{"compound": "Hf3SSe5", "space_group": "Cm", "system": "sheet, 1 layer", "method": "PBE+D3(BJ)", "cleavage energy [J m-2]": 0.4}
{"compound": "cubic perovskite CsCdBr3", "space_group": "Pm-3m", "method": "SCAN", "electron effective mass [mₑ]": 0.18}
{"compound": "zincblende GaAs", "system": "(111) in-plane biaxial strain of +1.5%", "experiment": "unstrained GaAs (F-43m): volume = 22.59 Å³/atom (diffraction)", "method": "PET-OMat-S (machine-learned potential)", "mean atomic volume [Å^3/atom]": 24}
{"compound": "Ga3AsP2", "space_group": "P3m1", "method": "DFT (r2SCAN)", "hole effective mass in the heaviest direction [mₑ]": 1.213, "splitting between the top two valence bands at the VBM [eV]": 0.00, "electron Fermi surface complexity factor": 5.4}